Within GGA-PBE, Tl2MnSnTe4 (I-42m, No. 121) is found to have a volume per atom of 34 Å3/atom. When it is measured, the volume is 31.72 Å³/atom (175 K, diffraction).

B2 AuLu (Pm-3m) was studied in GGA-PBE, where its volume per atom equals 22 Å3/atom. Experiment gives it a volume of 21.35 Å³/atom (diffraction).